| Element | First electron affinity (eV) |
|---|---|
| bismuth | 0.94 |
| astatine | 2.42 |
| radon | unbound |
| thorium | 0.61 |
| uranium | 0.31 |